First-principles data

With PET-OMAD-S (machine-learned potential), we obtain for Ni3In2Te2 (C2/m) a volume of 19 Å³ per atom.
Calculations on orthorhombic BaF₃ (Pmmn, no. 59) with r²SCAN yield a volume of 17 Å³ per atom.
Calculations on orthorhombic AgCu₂Ca₆ (Immm, no. 71) with r²SCAN yield a volume of 30 Å³ per atom.
Calculations on tetragonal Al₅NiTi₄ (P4/mmm, no. 123) with PET-OMat-S (machine-learned potential) yield a volume of 15 Å³ per atom.
Calculations on orthorhombic Ni₆Au₃Pd₂Mn (Pmm2, no. 25) with GGA-PBEsol yield a volume of 13 Å³ per atom.
With Stillinger-Weber (force field), we obtain for Cd2Zn2S3Se (Amm2) a volume of 23 Å³ per atom.
With r2SCAN+rVV10, we obtain for monoclinic Cu₃Ni₉Ge₁₀Si₂ (Pm, no. 6) a volume of 14 Å³ per atom.
Calculations on tetragonal Zr₅Ge₄ (P4₁2₁2, no. 92) with r²SCAN yield a volume of 19 Å³ per atom.
With r²SCAN, we obtain for monoclinic ScBiO₃ a volume of 14 Å³ per atom. Experimentally, ScBiO3 (C2) has a volume of 13.73 Å³/atom (diffraction).
Calculations on tetragonal Ga₂MgTe₄ (I4̄, no. 82) with r²SCAN yield a volume of 33 Å³ per atom.
Calculations on HgIn4Sb4Se (R3m) (+0.8% uniaxial strain along [11-20]) with PET-OMat-S (machine-learned potential) yield a volume of 36 Å³ per atom.
With WC, we obtain for orthorhombic Zn₂MgCaSe₄ (Amm2, no. 38) a volume of 28 Å³ per atom.